Computed values

crystal; symmetry; case; functional; remark; result; lab value
cubic cadmium sulphide; F-43m, No. 216; (111) in-plane biaxial strain of +3%, no out-of-plane cell relaxation; DD-PBE0; -; theoretical direct band gap 1.838 eV; unstrained CdS (F-43m): band gap = 2.5 eV
IrSbS; Pca2₁, No. 29; -; HISS; -; theoretical direct band gap 2.725 eV; -
Al₄NP₂Sb; P-4m2, No. 115; biaxial ε∥ = -0.8%, (110) plane; PBEsol; doubtful: the gap is so narrow that the bands may be crossed or inverted; theoretical direct band gap 0.128 eV; -
ZnAg₂F₄; I4/mmm, No. 139; -; DD-PBE0; -; theoretical direct band gap 4.730 eV; -
Cu2HgSiSeS2Te; Cm; -1.5% uniaxial strain along [100], other dimensions held; HSE06; -; "theoretical direct band gap 1.247 eV; strain energy per atom 1.981 meV per atom; uniaxial tensile stress (negative in compression) -1.891 GPa"; -
foordite SnNb₂O₆; -; -; r2SCAN; -; theoretical direct band gap 2.037 eV; -
hexagonal indium nitride; -; +1.5% [1-100]/[0001] shear strain; HSE06; -; theoretical direct band gap 0.673 eV; unstrained InN (P63mc): band gap = 0.7 eV (approximate)
BaPdO3; P63mc; (11-20) surface, 5.7 Å film; HISS; -; theoretical direct band gap 4.230 eV; -
Sc₃Ba₃Ge₂SbO₁₄; P321, No. 150; -; optB86b-vdW; -; theoretical direct band gap 3.605 eV; -
Mg4ZnS5; R3m; -; HSE06; -; theoretical direct band gap 3.929 eV; -
AlGa₃As₂Sb₂; P3m1, No. 156; -; r2SCAN0; -; theoretical direct band gap 1.045 eV; -
GaPd₂Ti₂Sb; Ama2, No. 40; at 10 GPa; mBEEF; -; theoretical direct band gap 0.708 eV; -
TaLuN₂O; Pmc2₁, No. 26; using the LaTaN₂O cell parameters; DD-RSH-CAM; -; theoretical direct band gap 3.179 eV; -
CdCuI₃; C2/m, No. 12; -; rVV10; -; theoretical direct band gap 1.077 eV; -
MgZrTe2; P63/mmc; -; HSE06; -; theoretical direct band gap 0.651 eV; -
ordered In₀.₂Al₀.₈Sb; I-4, No. 82; -; HSEsol; -; theoretical direct band gap 1.764 eV; -
lithium thiogallate (LiGaS₂); I-42d, No. 122; using the LiAlS₂ cell parameters; LDA; -; theoretical direct band gap 3.007 eV; unstrained LiGaS2 (orthorhombic Pna21): band gap = 4.15 eV (single crystal, optical absorption)
calcium tungstate (CaWO₄); I4₁/a, No. 88; biaxial ε∥ = +2%, (100) plane; r2SCAN; -; theoretical direct band gap 4.438 eV; -
Sb₄Se₃; Pnma, No. 62; at 2 GPa; HSE06+D3(BJ); -; theoretical direct band gap 1.333 eV; -
VY₂SbO₈; I-4m2, No. 119; -; HSE06; -; theoretical direct band gap 5.011 eV; -
BeTe; P42/mnm; -; HSE06; -; theoretical direct band gap 2.949 eV; BeTe (zinc blende, F-43m): smallest direct gap = 4.1 eV (300 K, optical reflection)
kiddcreekite (WSnCu₆S₈); -; -; r2SCAN50; -; theoretical direct band gap 4.391 eV; -
BaB₂SiS₆; P1, No. 1; -; vdW-DF3-opt1; -; theoretical direct band gap 2.704 eV; -
C4H6N4O3Se2; P-1; at 2 GPa; HSE06+D3; -; theoretical direct band gap 4.096 eV; -